Simulation summary

When ScCr₂HfS₆ (R3) is calculated with DFT-r2SCAN, the partial DOS of Sc 3d states at E_F per eV and Sc atom is 0.12, the partial DOS of Cr 3d states at E_F per eV and Cr atom is 0.95, the partial DOS of Hf 5d states at E_F per eV and Hf atom is 0.27 and the partial DOS of S 3p states at E_F per eV and S atom is 0.14. When strontium metaniobate (P-31m) is calculated with DFT-PBEsol, the calculated E_g^dir is 3.755 eV. Experimentally, SrNb2O6 (P21/c) has a band gap of 4.18 eV (powder, UV-vis diffuse reflectance absorption edge). We ran r2SCAN+rVV10 on K3Bi3ZrS8 (R-3m) and found that its effective mass of holes in the a–b plane is 0.68 m_0 and its hole effective mass along c is 9.8 m_0. We ran DFT-r2SCAN on BaPd₄Ga₄ (I4/m) and found that its free-carrier plasma energy without interband screening is 4.23 eV, its minimum Drude plasma frequency over polarization directions is 4.14 eV, its lowest plasmon energy is 11.43 eV, its plasmonic quality factor −ε_1/ε_2 at 633 nm is 0.60, its solar absorptance of an opaque sample is 37 % and its T_vis of a 10 nm film is 36 %. We ran r2SCAN+rVV10 with HSE06 band edges on the AgLaOS(001)/GaAs(100) interface and found that its VBO (AgLaOS − GaAs) is -0.885 eV and its CBO (AgLaOS − GaAs) is 0.203 eV. When ScMgPt6 (P4/mmm) is calculated with DFT-r2SCAN, the Sc-site V_zz is -0.16 ×10²¹ V/m², the EFG asymmetry parameter η at the Sc site is 0.00, the Sc quadrupolar coupling constant C_Q (absolute value) is 0.833 MHz, the highest Sc NQR frequency is 0.179 MHz, the Mg-site V_zz is 0.06 ×10²¹ V/m² and the EFG asymmetry parameter η at the Mg site is 0.00. When Cd₄Al₆MoO₁₆ (I-43m) is calculated with DFT-r2SCAN, the largest component of the Pockels tensor is 0.10 pm/V, the largest product of the cubed refractive index and the Pockels coefficient is 0.49 pm/V, the maximum electro-optic figure of merit n³r/ε (ε along the field) is 0.07 pm/V and the refractive index n is 1.725. When the (100) surface plane of Y₂InSn₂ (P4/mbm) (15.4 Å film) is calculated with r2SCAN+D3(BJ)-ATM (remark: doubtful), the DOS within ~0.2 eV of E_F is 0.407 states/eV per atom.